Simulation summary

| formula | space group | system | measured | method | remark | result |
|---|---|---|---|---|---|---|
| La$_{2}$WN$_{4}$ | Fddd | - | - | DFT (r2SCAN) | - | lattice parameter a 6.758 Å; cell parameter along the b axis 10.69 Å; length of lattice vector c 13.22 Å; density ρ 7.200 g/cm3; ⟨d$_{NN}$⟩ 2.044 Å |
| BCBF (BaCa(BO$_{3}$)F) | Cm | - | - | DFT (r2SCAN) | - | α$_{e}$ 3.98; electron polaron binding energy 179 meV; polaron-renormalized electron effective mass 1.4 m_e; Fröhlich polaron coupling constant for holes 9.68; effective LO phonon energy ħω_LO 43 meV |
| CaMn2AsN | Cmcm | - | - | DFT (r2SCAN) | - | bulk-to-shear modulus ratio 1.39; longitudinal elastic wave velocity (v$_{l}$) 5.38 km s⁻¹; transverse elastic wave velocity v$_{t}$ 3.26 km s⁻¹; mean acoustic wave velocity 3.60 km s⁻¹; characteristic Debye temperature Θ 426 K; κ$_{min}$ 1.0 W/m·K |
| glassy La$_{0.8}$Zr$_{0.13}$Hf$_{0.07}$O$_{1.6}$ | - | - | - | r2SCAN+rVV10 | a learned potential made the glass | Cahill minimum lattice thermal conductivity at room temperature 0.73 W/m·K; Cahill-Pohl lower limit to the thermal conductivity at high T 0.79 W/m·K; longitudinal sound velocity v$_{l}$ 4.53 km s⁻¹; transverse sound velocity 2.26 km s⁻¹ |
| BaAl$_{2}$Si$_{2}$ | Pnma | holes | - | HSE06 + SOC | - | maximum S²σ/τ at room temperature 4.3 ×10¹⁰ W/(m K² s); maximum S²σ/τ at 600 K 12 ×10¹⁰ W/(m K² s); maximum S²σ/τ at 900 K 22 ×10¹⁰ W/(m K² s) |
| DyFe2B2 | I4/mmm | - | - | DFT (r2SCAN) | - | elastic stiffness constant C$_{11}$ 258 GPa; elastic stiffness constant C$_{12}$ 202 GPa; elastic stiffness constant C$_{13}$ 78.4 GPa; elastic stiffness constant C$_{33}$ 163 GPa; elastic stiffness constant C$_{44}$ 122 GPa; elastic stiffness constant C$_{66}$ 176 GPa |
| HfPdCu | I4mm | (001) face | - | DFT (r2SCAN) | - | specific surface energy 2.09 J m⁻² |
| Li$_{6}$AsS$_{5}$At | P1 | - | - | r2SCAN shifted to the HSE06 gap + SOC | - | calculated onset–gap separation (E$_{onset}$ − E$_{gap}$) 1.32 eV; direct absorption edge (α = 10 μm⁻¹) 4.08 eV; direct optical absorption coefficient α at λ = 589 nm 0.27 per μm; ideal PCE at 0.5 μm absorber thickness (direct transitions only) 6.3 % |
| SrTaF$_{7}$ | P2$_{1}$/m | 300 K | - | DFT (r2SCAN) | - | median MFP of heat-carrying phonons 3.3 nm; median group velocity of heat-carrying phonons 1.9 km s⁻¹; median lifetime of heat-carrying phonons 1.8 ps |
| Co2CuAl | P4/mmm | - | - | MACE-MPA-0 (machine-learned potential) | - | formation energy -0.15 eV atom⁻¹ |
| CsPbCO3F | P-6m2 | - | volume = 18.35 Å³/atom (293 K, diffraction) | hybrid DFT (HSE06) | - | cell volume per atom 18.3 Å^3/atom |
| Cs$_{2}$PtI$_{2}$Cl$_{4}$ | I4/mmm | - | - | r2SCAN+rVV10 | - | E above hull 30 meV atom⁻¹; cohesive energy 3.11 eV atom⁻¹; density ρ 4.95 g/cm3; ΔE$_{f}$ with SOC -1.352 eV atom⁻¹ |
| Y$_{3}$Rh$_{9}$Si$_{2}$Bi$_{3}$ | P$\bar{6}$2m | - | - | DFT (r2SCAN) | - | Im ε$_{inter}$ at ħω = 0.5 eV 71; Im ε$_{inter}$ at ħω = 0.75 eV 42; Im ε$_{inter}$ at ħω = 1 eV 30; Im ε$_{inter}$ at ħω = 1.25 eV 26; Im ε$_{inter}$ at ħω = 1.5 eV 25; Im ε$_{inter}$ at ħω = 2 eV 20 |
| K$_{2}$Ti$_{2}$S$_{5}$ | C2/c | - | - | DFT (r2SCAN) | - | E above hull 26 meV atom⁻¹; cohesive energy 4.42 eV atom⁻¹; density ρ 2.54 g/cm3 |
| lutetium fluoride (LuF$_{3}$) | Pm$\bar{3}$m | - | LuF3 (Pnma): density = 8.33 g/cm³ (given as specific gravity) | DFT (r2SCAN) | - | E above hull 79 meV atom⁻¹; cohesive energy 6.05 eV atom⁻¹; density ρ 4.96 g/cm3 |
| trinickel tetraselenide (Ni$_{3}$Se$_{4}$) | P$\bar{1}$ | - | - | DFT (r2SCAN) | - | ρ × λ (worst axis) 75.7 ×10⁻¹⁶ Ω m² |